[HSE06 hybrid DFT] AgMnAlTe3 (space group Cm, monoclinic) (remark: not the ground state): volume = 31.5 Å³/atom
[r2SCAN+rVV10] Ba2AgAuSb2 (space group P-6m2): nearest neighbours (Ag–Sb) = 2.77 Å, nearest neighbours (Au–Sb) = 2.77 Å, nearest neighbours (Ba–Au) = 3.61 Å
[r2SCAN meta-GGA] Zr5Sn (space group Cmmm, orthorhombic): permittivity at 633 nm (ε1) = 0.67, permittivity at 633 nm (ε2) = 18
[r2SCAN+rVV10] AgInGeSe4 (space group I-4, tetragonal): elastic constant (C11) = 46.4 GPa, elastic constant (C12) = 18.1 GPa, elastic constant (C13) = 30.6 GPa, elastic constant (C33) = 44.3 GPa, elastic constant (C44) = 21.0 GPa, elastic constant (C66) = 13.5 GPa
[r2SCAN-L] HfRh2Zn (space group Pmmm), on the lattice of TaRh2Zn: density of states within about 0.2 eV of the Fermi level = 0.306 states/eV per atom, mean Fermi velocity = 5.816 10⁵ m/s
[rev-vdW-DF2] WMoSi4C6 (space group P3m1, trigonal): volume = 11.2 Å³/atom
[r2SCAN+U] FeB4O7 (space group P21/m, monoclinic), at a temperature of 600 K: median free path (heat carriers) = 6.8 nm, median speed (heat carriers) = 4.4 km/s, median lifetime (heat carriers) = 1.8 ps
[r2SCAN meta-GGA] PdCu3Au4 (space group P4/mmm), (110) surface: work function = 4.97 eV
[r2SCAN with HSE06 band edges] Rh2Ge in contact with CdSe(0001) (remark: this method failed a lab check: a barrier's change between two contacts on one III–V crystal; this method failed a lab check: a barrier's change between two nitrides or other such compounds on Si or Ge): electron barrier = -0.15 eV, hole barrier = 1.56 eV
[BEEF-vdW] CdHfF6 (space group P-3, trigonal): hole mass (harmonic mean over directions) = 3.345 m_e
[r2SCAN meta-GGA] Fe2NiAu (space group P4/mmm, tetragonal): interband ε2 (3 eV) = 13, interband ε2 (5 eV) = 4.6
[r2SCAN+rVV10] PtCrTe4 (space group P2/m, monoclinic): nearest neighbours (Pt–Te) = 2.69 Å, nearest neighbours (Cr–Te) = 2.70 Å
[r2SCAN+U+rVV10] Mn2PdO6 (space group C2/m), at 300 K: lattice thermal conductivity (a) = 67 W/(m K), lattice thermal conductivity (b) = 180 W/(m K), lattice thermal conductivity (c) = 53 W/(m K)
[r2SCAN meta-GGA] AgInW2O8 (space group P2/c), at 300 K: median speed (heat carriers along the worst direction) = 1.1 km/s, median lifetime (heat carriers along the worst direction) = 4.8 ps
[r2SCAN meta-GGA] LaAg2Si2 (space group I4/mmm, tetragonal): field gradient Vzz (Si) = 1.25 ×10²¹ V/m², field gradient's asymmetry (Si) = 0.00
[r2SCAN + SOC] C16H16I2O14Zn2 (space group C2, monoclinic), hole transport (remark: The holes are so heavy that they may hop rather than move in bands, which the calculation assumes): highest power factor over relaxation time (300 K) = 3.6 ×10¹⁰ W/(m K² s), highest power factor over relaxation time (600 K) = 3.0 ×10¹⁰ W/(m K² s), highest power factor over relaxation time (900 K) = 2.5 ×10¹⁰ W/(m K² s)
[r2SCAN meta-GGA] TlHgScF6 (space group P312, trigonal): calculated least direct gap with spin-orbit coupling = 3.41 eV
[r2SCAN meta-GGA] Sc2MgHf (space group P4/mmm, tetragonal): interband ε2 (0.5 eV) = 75, interband ε2 (0.75 eV) = 42, interband ε2 (1 eV) = 35, interband ε2 (1.25 eV) = 33, interband ε2 (1.5 eV) = 20, interband ε2 (2 eV) = 22
[HSE06 hybrid DFT] Mg2TiO4(100) (space group P4122, tetragonal), outermost layer half a plane of O, subsurface 2 Mg, from the bulk band edges: surface ionization energy = 6.69 eV
[HSE06 hybrid DFT] MgHg4Se4Te (space group I-4m2, tetragonal): calculated smallest direct gap = 0.248 eV
[r2SCAN meta-GGA] Fe4Ni5Al10 (space group R-3m): bulk modulus = 136 GPa
[HSE06 hybrid DFT] AgTcO4Br (space group C2/m, monoclinic): calculated least direct gap = 1.57 eV, calculated band gap with spin-orbit coupling = 1.42 eV
[r2SCAN+D3(BJ)] NbTe2 (space group P63/mmc, hexagonal): volume = 26.4 Å³/atom; vs lab value: NbTe2 (C2/m): volume = 26.20 Å³/atom (diffraction)
[r2SCAN+U] LiFe5O8 (space group P4332, cubic): vibrational free energy (50 K) = 68 meV/atom, vibrational free energy (100 K) = 68 meV/atom, vibrational free energy (200 K) = 61 meV/atom, vibrational free energy (298 K) = 47 meV/atom, vibrational free energy (600 K) = -31 meV/atom, vibrational free energy (1000 K) = -190 meV/atom
[r2SCAN meta-GGA] ScNi4Pd (space group F-43m, cubic): elastic constant (C11) = 281 GPa, elastic constant (C12) = 127 GPa, elastic constant (C44) = 89.9 GPa
[MACE-MPA-0 (machine-learned potential)] AgInSe2 (space group Ama2, orthorhombic): bulk modulus = 41 GPa; vs lab value: AgInSe2 (chalcopyrite, I-42d): bulk modulus = 42 GPa
[r2SCAN+U and HSE06] BiNi2FeO6 (space group R3): largest longitudinal e = 0.49 C/m², largest longitudinal d = 3.2 pC/N, largest shear d = 6.8 pC/N, size of hydrostatic d = 1.2 pC/N, largest longitudinal g = 24.6 mV m/N, largest thickness coupling k2 = 0.6 %
[r2SCAN+rVV10 with HSE06 band edges] CuC3NH4I (space group P-1, triclinic), point defect S_N, chemical potentials set by the host's decomposition products: formation energy with Fermi level at valence band top (charge -1) = 3.11 eV
[r2SCAN meta-GGA] full-Heusler Rh2MnSi: permittivity at 633 nm (ε1) = 4.9, permittivity at 633 nm (ε2) = 16
[r2SCAN meta-GGA] Ni2PdGe4 (space group R-3m): interband ε2 (0.5 eV) = 54, interband ε2 (0.75 eV) = 35, interband ε2 (1 eV) = 26, interband ε2 (1.25 eV) = 24, interband ε2 (1.5 eV) = 20, interband ε2 (2 eV) = 17
[r2SCAN meta-GGA] ScGaTeO6 (space group P-31c, trigonal): electron density of states mass = 2.8 m_e, effective density of conduction states at 300 K = 1.1e+20 per cm³, distance to the next conduction band = 0.50 eV, hole mass = 4.1 m_e, hole density of states mass = 17 m_e, effective density of valence states at 300 K = 1.7e+21 per cm³
[r2SCAN meta-GGA] La2Pd3AlSn4 (space group P-4m2, tetragonal): states at the Fermi level = 0.36 per eV per atom